| Formula | Symmetry | System | Functional | Volume [Å³ per atom] | expt. |
|---|---|---|---|---|---|
| reidite (ZrSiO4) | - | - | DFT-r2SCAN | 10 | volume = 9.81 Å³/atom (diffraction) |
| tetragonal ordered YSe0.5S0.5 | P4/mmm | - | DFT (LDA) | 21 | - |
| L21 NbRu2Al | - | - | PET-OMAD-S (machine-learned potential) | 14 | volume = 14.43 Å³/atom (diffraction) |
| tetragonal AgBCl4 | I-4 | - | DFT-PBEsol | 24 | - |
| tetragonal NbAl | I41/amd | - | rev-vdW-DF2 | 17 | - |
| trigonal Ta3CN | P3m1 | - | r2SCAN+rVV10 | 12 | - |
| Ca2SbH | Cmcm | - | DFT-HSE06 | 24 | - |
| LaMnSbO | P4/nmm | - | DFT-r2SCAN | 22 | - |
| monoclinic TlTiNbO5 | P21/m | - | r2SCAN+rVV10 | 15 | - |
| hexagonal Ru2OsIr3Zn2 | P-6m2 | - | DFT-PBE | 14 | - |
| thortveitite-type Mg2As2O7 | C2/m | - | DFT-PBE | 12 | volume = 11.77 Å³/atom (diffraction) |
| AuCu3-type YIn3 | Pm-3m | - | DFT-PBE | 25 | volume = 24.33 Å³/atom (diffraction) |
| KF | Fm-3m | - | PBE+D4 | 20 | volume = 19.11 Å³/atom (diffraction) |
| marcasite FeS2 | Pnnm | +3% uniaxial strain along [001] | DFT-PBEsol | 13 | unstrained FeS2 (Pnnm): volume = 13.61 Å³/atom (diffraction) |
| Cu2ZrSn | P63/mmc | - | DFT-r2SCAN | 17 | - |
| trigonal YTiTaO6 | P-31c | - | DFT-HSE06 | 12 | - |
| tetragonal Ti2CN | P4/mmm | - | PET-OMAD-S (machine-learned potential) | 10 | - |
| B2 YIn | - | - | DFT-PBEsol | 25 | volume = 27.65 Å³/atom (diffraction) |
| AlN | - | uniaxial [11-20] strain of -1.5% | rSCAN | 10 | unstrained AlN (P63mc): volume = 10.43 Å³/atom (diffraction) |
| trigonal La3Ni10H17 | P-31m | - | DFT-PBEsol | 9 | - |
| antifluorite Mg2Si | - | - | r2SCAN+D3(BJ) | 21 | volume = 21.22 Å³/atom (diffraction) |
| orthorhombic Fe3O4 | I212121 | - | r2SCAN+U | 11 | Fe3O4 (Fd-3m): volume = 10.60 Å³/atom (298 K, diffraction) |
| Zr3AuN | I4/mcm | - | r2SCAN+rVV10 | 17 | - |
| orthorhombic YBeO2F | C2221 | - | DFT-r2SCAN | 11 | - |